Calculated properties

AgIr₂PtW₄ [Pmm2] by r²SCAN → electronic density of states near the Fermi level (within about 0.4 eV) 0.510 states/eV per atom
GePbSc₂ [Pm] by BEEF-vdW → electronic density of states near the Fermi level (within about 0.4 eV) 0.616 states/eV per atom, E_mix (ref. ScPb and ScGe, both Cmcm) 85.39 meV/atom
C₃Cr₂Y₂ [C2/m] by OFR2 → electronic density of states near the Fermi level (within about 0.4 eV) 0.615 states/eV per atom
Mo₄Se₁₀Ta [P1], at 3 GPa by HSE06+D3(BJ) → electronic density of states near the Fermi level (within about 0.4 eV) 0.233 states/eV per atom
Co₂ScSn [P4/mmm], P4/mmm order with 67% unlike pairs by HSE12s → electronic density of states near the Fermi level (within about 0.4 eV) 0.375 states/eV per atom, spin polarization near the Fermi level -14.92 %, max. atomic spin moment m_s 1.594 μB [expt.: Co2ScSn (Fm-3m): ordered moment = 0.55 μB (for Co, magnetization at 5 K)]
Ca₅Ir₃O₁₂ [P-62m], point defect Hf(Ir), 1 in 6 by TM → electronic density of states near the Fermi level (within about 0.4 eV) 0.558 states/eV per atom
TaAg [Cmme] by LDA → electronic density of states near the Fermi level (within about 0.4 eV) 0.696 states/eV per atom
NbRu₄Y₃ [P4/mmm], neutral point defect Ru(Nb), 32-atom cell by r²SCAN → electronic density of states near the Fermi level (within about 0.4 eV) 0.630 states/eV per atom
Ag₂AuCu₃Zn₈ [Pm] by r2SCAN+rVV10 (remark: doubtful: the cell's symmetry or starting geometry may have kept it from a lower structure) → electronic density of states near the Fermi level (within about 0.4 eV) 0.232 states/eV per atom
Si₃Ta₂ [C2/m] by mTASK → electronic density of states near the Fermi level (within about 0.4 eV) 0.241 states/eV per atom
HfTiN [C2/m], neutral Hf interstitial, 36-atom cell by GGA-PBEsol → electronic density of states near the Fermi level (within about 0.4 eV) 0.630 states/eV per atom
Fe8Al3 [R-3m], spins ferromagnetic by r²SCAN → electronic density of states near the Fermi level (within about 0.4 eV) 0.622 states/eV per atom, spin polarization near the Fermi level -43.56 %, max. atomic spin moment m_s 2.595 μB
Fe₃PdPt₂ [P4/mmm], spins parallel by WC → electronic density of states near the Fermi level (within about 0.4 eV) 0.728 states/eV per atom, spin polarization near the Fermi level -41.28 %, max. atomic spin moment m_s 2.944 μB
Fe₂Ni₃Pd₃ [Pmmm], neutral point defect Ni(Pd) (next to 4 Fe, 6 Ni and 2 Pd), 32-atom cell by GGA-PBEsol → electronic density of states near the Fermi level (within about 0.4 eV) 0.919 states/eV per atom, spin polarization near the Fermi level -60.68 %, net magnetic moment of the simulation cell (spin only) 37.16 μB, max. atomic spin moment m_s 3.127 μB
B₂Fe₅Si [I4/mcm], point defect Co(Fe) (3-fold site), 1 in 20 by GGA-PBEsol (remark: doubtful: it relaxed to a cell whose proportions differ from the given one's by over 8%) → electronic density of states near the Fermi level (within about 0.4 eV) 0.922 states/eV per atom, spin polarization near the Fermi level -39.63 %, net magnetic moment of the simulation cell (spin only) 29.57 μB, max. atomic spin moment m_s 1.858 μB
BCoFe [Ima2] by r²SCAN → electronic density of states near the Fermi level (within about 0.4 eV) 0.517 states/eV per atom, spin polarization near the Fermi level -52.72 %, highest Gamma-point phonon wavenumber of the calculated cell 559.8 cm-1, max. atomic spin moment m_s 2.561 μB, E_mix (ref. Fe₂B and Co₂B, both I4/mcm) -22.18 meV/atom
MgNi₄Sb [F-43m] by r²SCAN → electronic density of states near the Fermi level (within about 0.4 eV) 0.941 states/eV per atom
Ge₇Si₆Sn₃ [Cm], neutral point defect Va(Sn) (site 3 of 3), 32-atom cell by r2SCAN+SOC → electronic density of states near the Fermi level (within about 0.4 eV) 0.131 states/eV per atom
MoN [P3m1], point defect Ga(Mo), 1 in 18 by r2SCAN+SOC → electronic density of states near the Fermi level (within about 0.4 eV) 0.525 states/eV per atom
Ca3Ag2Sn2Sb4 [P-3m1] by LDA → electronic density of states near the Fermi level (within about 0.4 eV) 0.171 states/eV per atom
CaMg2Au2 [P4/mmm], neutral Mg-on-Au antisite, 30-atom cell by GGA-PBEsol → electronic density of states near the Fermi level (within about 0.4 eV) 0.469 states/eV per atom
Ge₃Mo₄V [C2/c], neutral point defect Mo(V), 32-atom cell by BEEF-vdW → electronic density of states near the Fermi level (within about 0.4 eV) 0.638 states/eV per atom
ZrIr2Cu [P4/mmm] by MS-PBEl (remark: doubtful: the average over energy may be far from the value at the Fermi level itself, and can even change the other way) → electronic density of states near the Fermi level (within about 0.4 eV) 0.718 states/eV per atom
Ir₂Mo [I4₁/amd] by r²SCAN → electronic density of states near the Fermi level (within about 0.4 eV) 0.676 states/eV per atom